## intermetallic LaThCo4 [#160]
r2SCAN results
bulk modulus: 93 GPa

## Ti8C3N2 [C2/m]
r2SCAN results
bulk modulus: 181 GPa

## HfRh2Pd [P4/mmm]
r2SCAN results
bulk modulus: 224 GPa

## YZr3Ru4 [R-3m]
r2SCAN results
bulk modulus: 170 GPa

## rock-salt TmP
r2SCAN results
bulk modulus: 96 GPa

## lanthanum yttrium manganese germanide LaYMn4Ge4 [#123]
r2SCAN results
bulk modulus: 82 GPa

## VRuFeIn [F-43m], on the lattice of TaRuFeIn
PBEsol results
bulk modulus: 155 GPa

## intermetallic Mg3IrPt2 [#123]
r2SCAN results
bulk modulus: 143 GPa

## lanthanum zirconium antimonide LaZrSb [#129]
r2SCAN results
bulk modulus: 73 GPa

## yttrium magnesium copper germanide YMgCu2Ge2 [#164]
r2SCAN results
bulk modulus: 93 GPa

## rhombohedral Bi2Se3 [#166]
OFR2 results
bulk modulus: 30 GPa
experiment: bulk modulus 53 GPa (rhombohedral tetradymite, 300 K, high-pressure powder XRD)

## yttrium hafnium nitride Y2HfN3 [#139]
MACE-MPA-0 (machine-learned potential) results
bulk modulus: 181 GPa

## Pd6GeSb [#123]
r2SCAN results
bulk modulus: 167 GPa

## TaSe2H [#160]
rVV10 results
bulk modulus: 53 GPa

## SnN2F2 [#8]
r2SCAN+rVV10 results
bulk modulus: 12 GPa

## Sn5AsP4 [#71]
r2SCAN results
bulk modulus: 80 GPa

## titanium tantalum chromium nitride TiTa2CrN4 [#160]
PET-OMat-S (machine-learned potential) results
bulk modulus: 241 GPa

## iron oxide FeO [#139]
r2SCAN+U results
bulk modulus: 160 GPa
experiment: FeO (Fm-3m): bulk modulus 155 GPa (298 K)

## cesium mercury scandium telluride CsHgScTe3 [#63]
r2SCAN+rVV10 results
bulk modulus: 24 GPa

## Sc5Co4Pd [P4/mmm]
MACE-MPA-0 (machine-learned potential) results
bulk modulus: 119 GPa

## intermetallic TaVW4Mo2 [#115]
r2SCAN results
bulk modulus: 279 GPa

## ScAuGa2 [Cmcm]
r2SCAN results
bulk modulus: 109 GPa

## ZrTi5 [C2/c]
r2SCAN results
bulk modulus: 101 GPa

## BaInP [Pnma]
r2SCAN results
bulk modulus: 30 GPa